Q: What does PBEsol give for NbN (#109) (remark: doubtful)?
A: The orientationally averaged electronic relative permittivity ε$_{r}$,∞ is 24.35 and the direction-averaged n(0) is 4.935.

Q: What does EV93 give for GeHfO$_{3}$ (#160)?
A: The orientationally averaged electronic relative permittivity ε$_{r}$,∞ is 4.517, the direction-averaged n(0) is 2.125 and the birefringence n$_{∥}$ − n$_{⊥}$ relative to the optic axis is -0.100.

Task: estimate the r2SCAN result for Cs$_{2}$ScBiTe$_{4}$ (#10).
Answer: orientationally averaged electronic relative permittivity ε$_{r}$,∞ 8.223 and direction-averaged n(0) 2.868

Q: What does PBEsol give for PbS (#11) (at 1.5 GPa) (remark: doubtful)?
A: The orientationally averaged electronic relative permittivity ε$_{r}$,∞ is 12.92 and the direction-averaged n(0) is 3.594.
Experiment gives PbS (Fm-3m) at ambient pressure an electronic permittivity of 17 (infrared refractive index) and a refractive index of 3.88 (at 413.3 nm).

Q: What does r²SCAN+D3(BJ) give for SrAgO2 (C2/m) (remark: doubtful)?
A: The orientationally averaged electronic relative permittivity ε$_{r}$,∞ is 9.363 and the direction-averaged n(0) is 3.060.

Task: estimate the SG4 result for Cs2SeF2Cl4 (I4/mmm) (+2.25% uniaxial strain along [110], other dimensions held).
Answer: orientationally averaged electronic relative permittivity ε$_{r}$,∞ 2.896 and direction-averaged n(0) 1.702

Q: What does AK13 give for ordered Cs$_{0.5}$Rb$_{0.5}$K$_{2}$TeH (#139) (-3% [110] uniaxial strain)?
A: The orientationally averaged electronic relative permittivity ε$_{r}$,∞ is 3.049 and the direction-averaged n(0) is 1.746.

Task: estimate the PBEsol result for Ba$_{2}$Zn$_{2}$Sb$_{2}$O (#194) (remark: doubtful: two programs disagree under PBEsol).
Answer: orientationally averaged electronic relative permittivity ε$_{r}$,∞ 12.89 and direction-averaged n(0) 3.590

Task: estimate the PBEsol result for ordered Mg$_{0.5}$Cd$_{0.25}$Hg$_{0.25}$Te (#6) (remark: doubtful).
Answer: orientationally averaged electronic relative permittivity ε$_{r}$,∞ 7.979 and direction-averaged n(0) 2.825

Task: estimate the r2SCAN result for LuTeH (P-6m2).
Answer: orientationally averaged electronic relative permittivity ε$_{r}$,∞ 9.995 and direction-averaged n(0) 3.162

Task: estimate the AK13 result for ordered Mg$_{0.75}$Zn$_{0.25}$S (#121) (at the lattice parameters of Mg$_{3}$ZnSe$_{4}$).
Answer: orientationally averaged electronic relative permittivity ε$_{r}$,∞ 3.462, direction-averaged n(0) 1.861 and birefringence n$_{∥}$ − n$_{⊥}$ relative to the optic axis 0.001

Q: What does PBEsol give for Ca$_{4}$AsSeSCl (#119) (+0.5% [100] uniaxial strain) (remark: doubtful)?
A: The orientationally averaged electronic relative permittivity ε$_{r}$,∞ is 6.169 and the direction-averaged n(0) is 2.484.

Task: estimate the r²SCAN+D3(BJ)-ATM result for CsGaS$_{2}$ (#5).
Answer: orientationally averaged electronic relative permittivity ε$_{r}$,∞ 3.228 and direction-averaged n(0) 1.796

Q: What does PBEsol give for Al3NbO7 (Cmcm) (remark: doubtful)?
A: The orientationally averaged electronic relative permittivity ε$_{r}$,∞ is 4.194 and the direction-averaged n(0) is 2.048.

Task: estimate the r²SCAN+D3(BJ)-ATM result for ordered KAlSe$_{1.5}$Te$_{0.5}$ (#5).
Answer: orientationally averaged electronic relative permittivity ε$_{r}$,∞ 4.439 and direction-averaged n(0) 2.107

Task: estimate the r²SCAN+D3(BJ) result for WN$_{2}$ (#181).
Answer: orientationally averaged electronic relative permittivity ε$_{r}$,∞ 8.930 and direction-averaged n(0) 2.988